Mg5Ni [Pmma]
functional: DFT (r2SCAN)
ε1 at 633 nm: -19
imaginary part of the dielectric function at 633 nm: 22

LaYAgAu [Amm2]
functional: DFT (r2SCAN)
EFG tensor eigenvalue Vzz for La: 6.50 ×10²¹ V/m²
La quadrupolar coupling constant CQ (absolute value): 32.4 MHz
maximum lanthanum nuclear quadrupole resonance (NQR) frequency: 6.93 MHz
EFG tensor eigenvalue Vzz for Y: 2.47 ×10²¹ V/m²
(Vxx − Vyy)/Vzz at the Y site: 0.68

BaZrN2O8 [P-3m1]
functional: DFT-PBEsol
ΔHf: -1.39 eV atom⁻¹

Y5Ga2Te [I4/mcm]
functional: DFT (r2SCAN)
⟨V_Bader⟩(Y): 20.5 Å^3
⟨V_Bader⟩(Ga): 33.0 Å^3
⟨V_Bader⟩(Te): 41.9 Å^3

MgMn2O4 [I41/a]
functional: hybrid DFT (HSE06)
magnitude of the largest Mn magnetic moment within atomic spheres: 3.32 μB

silver pyrovanadate [Pbca]
functional: B3LYP
remark: it relaxed far from the starting structure
theoretical smallest direct band-gap energy Eg,dir: 3.43 eV

CsTmCoS3 [Cmcm], at 600 K
functional: r2SCAN+rVV10
wavenumber below which vibrational modes carry 50% of the heat current: 52 cm^-1
wavenumber below which vibrational modes carry 90% of the heat current: 123 cm^-1

KPr(SO4)2 [P-1]
functional: DFT (r2SCAN)
average K vibrational frequency ωav: 135 cm^-1
average Pr vibrational frequency ωav: 128 cm^-1
average S vibrational frequency ωav: 687 cm^-1
average O vibrational frequency ωav: 509 cm^-1

pyrite-type osmium diselenide
functional: MACE-MPA-0 (a learned potential that was trained on PBE), at its own relaxed structure and not DFT's
cell volume per atom: 17.9 A^3/atom
measured: volume 17.52 Å³/atom (diffraction)

Ba2InZrO6 [P4/mmm]
functional: hybrid DFT (HSE06)
theoretical bandgap Eg for a single spin orientation: 5.20 eV

NaRuH2Cl8 [C2/m]
functional: r2SCAN+rVV10
conduction-band effective mass along b: 1.9 m0
electron effective mass me* along the a direction: 6.0 m0

Ba5Ga2Ge [I4/mcm]
functional: DFT (r2SCAN)
cell volume per atom: 39.1 A^3/atom

LaRhAsN [P4/nmm]
functional: DFT (r2SCAN)
theoretical E_gap: 0.00 eV

BaIn2Bi [Cmcm]
functional: r2SCAN+rVV10
cell volume per atom: 33.9 A^3/atom

FeNi4 [I4/m]
functional: MS0
net magnetization: 1.18 Bohr magnetons per atom
measured: FeNi4 (fcc, Fm-3m): saturation moment per atom 1 μB (0 K)

CaMoAsO6 [P312]
functional: DFT-PBEsol
remark: doubtful
frequency of the lowest Γ-point optical mode (negative values denote imaginary frequencies): 97.95 cm^-1

Sc2Rh5ZnB2 [P4/mbm]
functional: DFT (r2SCAN)
450 nm reflectance: 46 %
550 nm reflectance: 50 %
633 nm reflectance: 49 %
650 nm reflectance: 50 %

Cs2MgZn2S4 [C2/m]
functional: r2SCAN+rVV10
Mg quadrupolar coupling constant CQ (absolute value): 12.0 MHz
maximum magnesium nuclear quadrupole resonance (NQR) frequency: 3.59 MHz
EFG tensor eigenvalue Vzz for Zn: -3.75 ×10²¹ V/m²
(Vxx − Vyy)/Vzz at the Zn site: 0.89
Zn quadrupolar coupling constant CQ (absolute value): 11.1 MHz
maximum zinc nuclear quadrupole resonance (NQR) frequency: 2.98 MHz

ScCmO4 [P4/mmm]
functional: DFT (r2SCAN)
energy of formation including the spin-orbit interaction: -3.007 eV atom⁻¹
DOS at the Fermi level (SOC included): 0.33 per eV per atom

NiPt3Cu4 [Immm]
functional: DFT (r2SCAN)
EFG tensor eigenvalue Vzz for Ni: -5.62 ×10²¹ V/m²
(Vxx − Vyy)/Vzz at the Ni site: 0.13
Ni quadrupolar coupling constant CQ (absolute value): 22.0 MHz
maximum nickel nuclear quadrupole resonance (NQR) frequency: 11.0 MHz

Au2ZnSiS4 [I-4]
functional: LC-ωPBE
cell volume per atom: 19.9 A^3/atom

FeZr6Cl14 [Cmce]
functional: r2SCAN+rVV10
K/G: 1.64
longitudinal wave velocity: 3.64 km/s
transverse sound velocity: 2.11 km/s
mean acoustic wave velocity: 2.34 km/s
θD: 236 K
glass limit of κ_lat: 0.50 W/(m·K)

CdZn5S6 [R3], +3% uniaxial strain along [11-20]
functional: DFT (r2SCAN)
cell volume per atom: 20.7 A^3/atom

ScAl3O6 [R3], (2-1-16) face
functional: DFT (r2SCAN)
surface energy per unit area: 1.84 J m-2